How well do first-principles methods describe zinc-blende CuBr?

LO phonon: calculated: DFT-HSE06 158 cm⁻¹; HSE06+D3 175 cm⁻¹; PBE+D3 163 cm⁻¹; PBE0 159 cm⁻¹; r2SCAN+D3 165 cm⁻¹; r2SCAN0 164 cm⁻¹; r2SCAN+D4 163 cm⁻¹; revPBE+D3 169 cm⁻¹; DFT-PBE 145 cm⁻¹; r2SCAN+rVV10 165 cm⁻¹; RPBE 130 cm⁻¹; DFT-PBEsol 165 cm⁻¹; DFT (LDA) 177 cm⁻¹; DFT-r2SCAN 158 cm⁻¹ | experiment: 161 cm⁻¹ (zincblende); 170 cm⁻¹ (zincblende, 40 K)
Thermal expansion at 300 K: calculated: DFT-PBEsol 10.19 10⁻⁶/K | experiment: 15.4 10⁻⁶/K (300 K); 19 10⁻⁶/K (293 to 423 K)
Heat capacity at 300 K: calculated: DFT-PBEsol 48.74 J/(K mol CuBr) | experiment: 54.72 J/(mol K) (heat capacity, 298 K); 54.8 J/(mol K) (heat capacity, 300 K); 54.6 J/(mol K) (heat capacity, 300 K)
C12: calculated: DFT-PBEsol 50.1 GPa; r2SCANh 43.6 GPa; DFT-HSE06 36.9 GPa; GFN1-xTB (tight binding) 46.53 GPa; BLYP 30 GPa; DFT-r2SCAN 45.5 GPa; optB88-vdW 42.8 GPa; r2SCAN+rVV10 49.7 GPa; rVV10 42.9 GPa; DFT (LDA) 59 GPa; SCAN 45.9 GPa; rev-vdW-DF2 43.9 GPa; vdW-DF2 31.3 GPa; PBE0 37.5 GPa | experiment: 34.9 GPa
Entropy at 300 K: calculated: DFT-PBEsol 88.28 J/(K mol CuBr) | experiment: 96.1 J/(mol K) (standard entropy, 298.15 K, evaluated compilation); 96.1 J/(mol K) (standard entropy, cubic, 298 K); 96.2 J/(mol K) (standard entropy, 298 K); 22.8 cal/(mol K) (standard entropy, 298.1 K)
Cohesive energy: calculated: the RPA on formation and cohesion (on r2SCAN's orbitals) 2.67 eV/atom; AFQMC on cohesion (with the RPA's size correction) 2.99 eV/atom; DFT-r2SCAN 2.94 eV/atom; r2SCAN+rVV10 3.11 eV/atom; DFT-PBE 2.69 eV/atom | experiment: 132.8 kcal/mol, or 2.879 eV per atom; 133 kcal/mol, or 2.88 eV per atom; 557 kJ/mol, or 2.89 eV per atom (heats of formation); 2.9 eV per atom